We ran PBEsol+DMFT on Ni3S2 [Cmcm] and found that its electronic heat capacity coefficient is 12.840 mJ/(mol K²). Experiment gives Ni3S2 (R32) a Sommerfeld coefficient of 8.1 mJ/(mol K²) (at low temperatures, by heat-pulse calorimetry). When L12 MnPt$_3$ [Pm-3m, No. 221] is calculated with r²SCAN, the constant-pressure heat capacity at room temperature is 100.0 J/(mol K), the specific heat (300 K) is 0.156 kJ/(kg K) and the electronic heat capacity is 2.0 J/(mol K). When HfZr$_2$C$_2$ [C2/c, No. 15] is calculated with r²SCAN, quasi-harmonic to first order, at constant pressure, with the electrons' part, if any, the C$_p$(300 K) from r2SCAN is 103.0 J/(mol K). We ran r²SCAN on YTiNi2 [P4/mmm] and found that its energy above hull (E$_{hull}$) is 59 meV per atom, its cohesive energy is 4.86 eV atom⁻¹, its total density of states (TDOS) at E$_F$ is 0.65 per eV per atom, its γ$_{band}$ is 6.12 mJ/(mol K²) and its density is 6.58 g/cm³. When Ni$_3$Au$_3$Ga$_2$ [Pmmm, No. 47] is calculated with PBEsol+DMFT, the electronic heat capacity coefficient is 10.696 mJ/(mol K²). We ran r²SCAN on CmSi$_2$ [I4$_1$/amd, No. 141] and found that its energy above hull (E$_{hull}$) is 16 meV per atom, its cohesive energy is 4.92 eV atom⁻¹, its total density of states (TDOS) at E$_F$ is 0.44 per eV per atom, its γ$_{band}$ is 1.24 ×10⁻⁴ k_B/K per atom, its density is 8.66 g/cm³ and its net magnetisation is 0.00 μB per formula unit. We ran r²SCAN on VRuIr [Cmcm, No. 63] and found that its energy above hull (E$_{hull}$) is 96 meV per atom, its cohesive energy is 6.35 eV atom⁻¹, its total density of states (TDOS) at E$_F$ is 0.99 per eV per atom, its γ$_{band}$ is 6.99 mJ/(mol K²), its density is 14.01 g/cm³ and its formation energy with SOC is -0.327 eV atom⁻¹. We ran r²SCAN on Sc6GeSi2Se3 [C2/m] and found that its energy above hull (E$_{hull}$) is 51 meV per atom, its cohesive energy is 5.10 eV atom⁻¹, its total density of states (TDOS) at E$_F$ is 0.16 per eV per atom, its γ$_{band}$ is 4.6 mJ/(mol K²) and its density is 4.24 g/cm³. When MoRu$_2$Si [P4/mmm, No. 123] is calculated with PBEsol+DMFT, the electronic heat capacity coefficient is 6.008 mJ/(mol K²). We ran r²SCAN+rVV10 on La$_6$SnSb$_2$Te$_3$ [C2/m, No. 12] and found that its energy above hull (E$_{hull}$) is 5 meV per atom, its cohesive energy is 5.13 eV atom⁻¹, its total density of states (TDOS) at E$_F$ is 0.38 per eV per atom, its γ$_{band}$ is 10.7 mJ/(mol K²), its density is 6.32 g/cm³ and its formation energy with SOC is -1.633 eV atom⁻¹. We ran r²SCAN+U, quasi-harmonic to first order, at constant pressure, with the electrons' part, if any on quadruple perovskite YCu$_3$Cr$_4$O$_{12}$ and found that its isobaric heat capacity Cp at room temperature from r2SCAN with a Hubbard U correction is 368 J/(mol K). When Pd2Pt3Zn3 [Immm] is calculated with r²SCAN, the energy above hull (E$_{hull}$) is 33 meV per atom, the cohesive energy is 4.18 eV atom⁻¹, the total density of states (TDOS) at E$_F$ is 0.37 per eV per atom, the γ$_{band}$ is 7.04 mJ/(mol K²), the density is 14.29 g/cm³ and the formation energy with SOC is -0.454 eV atom⁻¹. We ran PET-OMAD-S (machine-learned potential) on NbP [I41md] and found that its orientation-averaged linear thermal expansion coefficient α$_L$(300 K) is 6.659 10⁻⁶/K, its macroscopic Grüneisen parameter at room temperature is 1.521, its Cp (300 K) is 43.68 J/(mol K) and its entropy at 298.15 K is 45.50 J/(mol K). We ran r²SCAN on RhAsTe [P2$_1$3, No. 198] and found that its constant-volume heat capacity at 50 K is 15.9 J/(mol K), its constant-volume heat capacity at 100 K is 44.4 J/(mol K), its constant-volume heat capacity at 200 K is 64.8 J/(mol K), its constant-volume heat capacity at 298 K is 69.9 J/(mol K), its constant-volume heat capacity at 600 K is 73.5 J/(mol K) and its constant-volume heat capacity at 1000 K is 74.4 J/(mol K). We ran r²SCAN on Sc$_5$Ga$_2$As$_2$ [Cmce, No. 64] and found that its energy above hull (E$_{hull}$) is 0.0 meV per atom, its cohesive energy is 4.58 eV atom⁻¹, its total density of states (TDOS) at E$_F$ is 0.54 per eV per atom, its γ$_{band}$ is 11.52 mJ/(mol K²) and its density is 4.74 g/cm³. We ran r²SCAN on Y$_3$Ni$_3$Ge [C2/m, No. 12] and found that its energy above hull (E$_{hull}$) is 73 meV per atom, its cohesive energy is 4.83 eV atom⁻¹, its total density of states (TDOS) at E$_F$ is 0.68 per eV per atom, its γ$_{band}$ is 11.20 mJ/(mol K²) and its density is 6.35 g/cm³.